First-principles data

Within r2SCAN+rVV10 with HSE06 band edges, Mo on Te's site in ZnMoTeO6 (P21212) (remark: further charges may be stable) is found to have a number of unpaired electrons (q = +2) of 0.00, a number of unpaired electrons (q = +1) of 1, a number of unpaired electrons (q = 0) of 2 and a number of unpaired electrons (q = -1) of 3. Within r2SCAN, K3PO3Se (P2_1/m) is found to have an electronic band gap at the r2SCAN level without SOC of 3.91 eV. Au2CuAl (I-4m2) was studied in r2SCAN, where its volume equals 15.1 Å^3/atom. VRu2Ir6 (C2/m) was studied in r2SCAN, where its EFG Vzz (V) equals 0.51 ×10²¹ V/m², its vanadium electric field gradient (EFG) asymmetry parameter equals 0.80, its magnitude of CQ(V) equals 0.644 MHz, its frequency of the uppermost V NQR line equals 0.129 MHz, its EFG Vzz (Ru) equals 1.89 ×10²¹ V/m² and its ruthenium electric field gradient (EFG) asymmetry parameter equals 0.93. La2SbS5 (Pbam) was studied in r2SCAN, where its Im ε_inter at ħω = 0.5 eV equals 0.26, its Im ε_inter at ħω = 0.75 eV equals 1.4, its Im ε_inter at ħω = 1 eV equals 1.8, its Im ε_inter at ħω = 1.25 eV equals 1.9, its Im ε_inter at ħω = 1.5 eV equals 3.7 and its Im ε_inter at ħω = 2 eV equals 4.5. Within the study of a defect (r2SCAN, along one configuration coordinate), vanadium on the Sn site in rutile stannic oxide (P4_2/mnm) is found to have a FWHM of the defect emission band at room temperature of 0.56 eV and a HR factor of the defect of 9.4. Cu3(PO4)2 (P21/c) was studied in r2SCAN+U, where its formation energy from the elements equals -1.74 eV atom⁻¹. In experiments on Cu3(PO4)2 (P-1), the formation enthalpy is -2231.4 kJ/mol, or -1.779 eV/atom (298 K). Sc4SiPSe2 (P2/m) was studied in r2SCAN, where its shortest Sc–P bond length equals 2.64 Å, its shortest Sc–Si bond length equals 2.65 Å and its shortest Sc–Se bond length equals 2.78 Å. Mn2V3W(PO4)6 (P1) was studied in HSE06, where its theoretical minimum direct band gap equals 2.15 eV. Within LDA, Pd9AuSn2 (P-3m1) (remark: doubtful: it includes the strain energy of another functional's geometry) is found to have a formation energy from the elements of -0.33 eV atom⁻¹. Within r2SCAN+rVV10, the (110) surface plane of Hg5Pb (Pmmn) is found to have a specific surface energy of 0.51 J/m². Within r2SCAN with HSE06 band edges, N on the S site (N_S) in CuZn3InS5 (P1) (1a site at (0.37, 0.41, 0.8)) (remark: further charges may be stable) is found to have a trap level Et − Ev (0/-1) of 0.33 eV and a trap depth Ec − Et (0/-1) of 1.85 eV. Within r2SCAN with spin–orbit coupling, Tb2MgGe2 (P4/mbm) (remark: The undoped crystal's own electrons and holes change the coefficient by 10 μV/K or more up to 10²¹ per cm³ at 300 K, up to 10²¹ at 600 K and up to 10²¹ at 900 K, and the second set's often at heavier doping and lower temperature too. Those values hang on the overlap, and on giving electrons and holes the same relaxation time. r2SCAN can close a real gap. In the DFT code and without spin-orbit coupling, HSE06 gives these bands no gap) is found to have a Seebeck coefficient α at room temperature without doping of 3 μV K⁻¹, a Seebeck coefficient α at 600 K without doping of 5 μV K⁻¹ and a Seebeck coefficient α at 900 K without doping of 6 μV K⁻¹. potassium metaarsenate (KAsO3) (P-1) was studied in r2SCAN, where its net magnetization equals 0.00 μ_B/atom. Within r2SCAN with HSE06 band edges, Li on the Si site (Li_Si) in 4H-silicon carbide (2a site at (0, 0, 0)) (remark: further charges may be stable) is found to have a number of unpaired electrons (q = 0) of 3, a number of unpaired electrons (q = -1) of 2, a number of unpaired electrons (q = -2) of 1 and a number of unpaired electrons (q = -3) of 0.00. hohmannite (Fe2O(SO4)2·8H2O) (P-1) was studied in r2SCAN+U+rVV10, where its volume equals 8.9 Å^3/atom. Experiment gives Fe2O(SO4)2·8H2O (P-1) a volume of 9.30 Å³/atom (diffraction).